Calculated properties

- CaFeP (P4/nmm, No. 129): r2SCAN meta-GGA mean atomic spin moment of iron including its induced spin density 2.96 μ_B
- ordered Mg0.75Hg0.25O (Cmmm, No. 65), Mg vacancy, Wyckoff position 4f (0.25, 0.25, 0.5), chemical potentials set by the host's decomposition products: r²SCAN with HSE06 band edges (remark: further charges may be stable) defect formation energy with EF halfway between the VBM and CBM 0.25 eV
- Ni3VO5 (Pca21, No. 29): r²SCAN+U crystal density 5.70 g/cc, decomposition energy (negative if stable) 23 meV/atom
- CsCl2 (I4/mmm), Sr substituting for Cs, 1 in 10: DFT-LDA net spin magnetic moment per cell 1 μ_B, largest atomic spin magnetic moment 0.454 μ_B
- amorphous Al0.5N0.5, B interstitial, site-averaged: HSE06 hybrid DFT (remark: this method failed its lab check in oxides; a learned potential made the glass) (+3/+2) thermodynamic transition level above the valence band edge 2.09 eV, (+3/+2) thermodynamic transition level below the conduction band edge 1.42 eV, (+2/+1) thermodynamic transition level above the valence band edge 1.72 eV, (+2/+1) thermodynamic transition level below the conduction band edge 1.79 eV, (+3/+1) thermodynamic transition level above the valence band edge 1.91 eV, (+3/+1) thermodynamic transition level below the conduction band edge 1.61 eV
- Sr3Co2O4Cl2 (I4/mmm, No. 139): HSE06 hybrid DFT calculated electronic band gap 2.92 eV
- SrMnO2(SO4) (P-1, No. 2): r²SCAN+U maximum magnetic moment on an individual atom 2.50 μ_B, magnetization 0.00 T, lowest energy among non-FM spin configurations, referenced to FM -28 meV per magnetic atom
- Ho2GaSi (P21/m, No. 11), (012) slab: r2SCAN meta-GGA vacuum work function 3.72 eV
- SrCu6Al (Immm): r2SCAN meta-GGA 4d-projected local density of states at the Fermi level per eV per strontium atom 0.48, 3d-projected local density of states at the Fermi level per eV per copper atom 0.10, 3p-projected local density of states at the Fermi level per eV per aluminum atom 0.62
- C20H18B2N2O12 (P-1): r²SCAN+rVV10 VB1–VB2 splitting 0.10 eV
- ScGeBiTe4, sheet: GGA-PBEsol calculated electronic band gap 0.90 eV
- Sr2Sn4Te2Se3S (P3m1, No. 156): r²SCAN+rVV10 cell volume per atom 29.5 Å^3/atom
- Na2Te2O5 (C2/c, No. 15): HSE06 hybrid DFT clamped-ion dielectric permittivity ε(∞) 3.44, index of refraction 1.86, double refraction 0.253, electronic zero-frequency reflectivity R(0) 0.090, electronic polarisability 14.7 Å³ per formula unit
- RhGa on c-BN(110): r2SCAN meta-GGA specific interface energy γi 3.85 J/m2
- Cu3Au-type Ni3Sn: OFR2 cell volume per atom 12.4 Å^3/atom [measured: volume = 13.03 Å³/atom (diffraction)]
- La3YSc4S12 (Pm, No. 6): r2SCAN meta-GGA formation energy from the elements -2.40 eV per atom
- Bi2O3 (P63): r2SCAN meta-GGA cell volume per atom 22.0 Å^3/atom [measured: Bi2O3 (P-421c): volume = 16.91 Å³/atom (diffraction)]
- TlCu3Te3 (R-3): r²SCAN+rVV10 interband ε2 at 0.5 eV 51, interband ε2 at 0.75 eV 28, interband ε2 at 1 eV 14, interband ε2 at 1.25 eV 8.0, interband ε2 at 1.5 eV 4.7, interband ε2 at 2 eV 3.0
- Ca3Al3NbSi2O14 (P321), Si vacancy: HSE06 hybrid DFT (0/-1) thermodynamic transition level above the valence band edge 2.85 eV, (0/-1) thermodynamic transition level below the conduction band edge 2.75 eV, (-1/-2) thermodynamic transition level above the valence band edge 2.96 eV, (-1/-2) thermodynamic transition level below the conduction band edge 2.63 eV, (-2/-3) thermodynamic transition level above the valence band edge 4.03 eV, (-2/-3) thermodynamic transition level below the conduction band edge 1.56 eV
- Rb3Hf2I7 (C2/c): r²SCAN+rVV10 formation energy from the elements -1.24 eV per atom
- SrPdPtBi2 (P21/m): r²SCAN+rVV10 interband ε2 at 3 eV 9.8, interband ε2 at 5 eV 7.0
- Ca4PuS5 (I4/mmm, No. 139): r2SCAN meta-GGA shortest Ca–S distance 2.84 Å, shortest Pu–S distance 2.84 Å
- C (Fd-3m), As on C's site next to B on C's site: HSE06 hybrid DFT spin magnetic moment in the 0 charge state 0 μ_B
- VTeF2 (P2/c, No. 13): r²SCAN+U+rVV10 Drude plasma energy ħΩ_p 5.96 eV, root-mean-square Fermi velocity 11.4 ×10⁵ m/s, product of electrical resistivity ρ and carrier mean free path λ 19.0 ×10⁻¹⁶ Ω m², min. plasma freq. 0.71 eV, maximum plasma energy ħω_p 7.65 eV, ρλ along the most favorable axis 12.1 ×10⁻¹⁶ Ω m²
- MgNiF6 (R-3m, No. 166): r²SCAN+U+rVV10 shifted to the HSE06 gap n⊥c (λ = 589 nm) 1.65, refractive index along the c axis at 589 nm 1.79
- Sr3Al3Ge2SbO14 (P321, No. 150), 121Sb Mössbauer spectroscopy: r2SCAN meta-GGA isomeric shift of Sb referred to InSb 8.58 mm/s, quadrupolar coupling constant at the Sb nucleus 1.99 mm/s, Vzz at the Sb nucleus -4.54 ×10²¹ V/m², quadrupole asymmetry parameter for antimony 0.00
- Ge(100)/SrTiO3(100) interface: r²SCAN+rVV10 work of separation 1.40 J/m2, shortest interfacial contact distance 1.97 Å, dipole-induced potential shift at the interface 3.38 eV
- BaNiIrAs2 (I-4m2, No. 119): r2SCAN meta-GGA formation energy from the elements -0.71 eV per atom
- NaZnInF4 (P21/m): r²SCAN shifted to the HSE06 gap long-wavelength refractive index 1.68, clamped-ion dielectric permittivity ε(∞) 2.83, refractive index at 589 nm 1.72, birefringence Δn at long wavelengths 0.047, 589 nm birefringence 0.048, reciprocal dispersive power 22
- ZnCrO4 (P21/c, No. 14): r2SCAN meta-GGA calculated electronic band gap 2.43 eV
- Cu2CdSnTe4(001)/LuNiSb(100) interface: r²SCAN+rVV10 work of separation 1.78 J/m2, shortest interfacial contact distance 2.58 Å, dipole-induced potential shift at the interface 0.627 eV
- Hf3TeBr7 (Cm, No. 8): r²SCAN+rVV10 shifted to the HSE06 gap n(589 nm) nearly ⊥ ab 2.30, real part of the refractive index at 589 nm with the electric field 4° off the a axis 2.60, refractive index along the b axis at 589 nm 3.00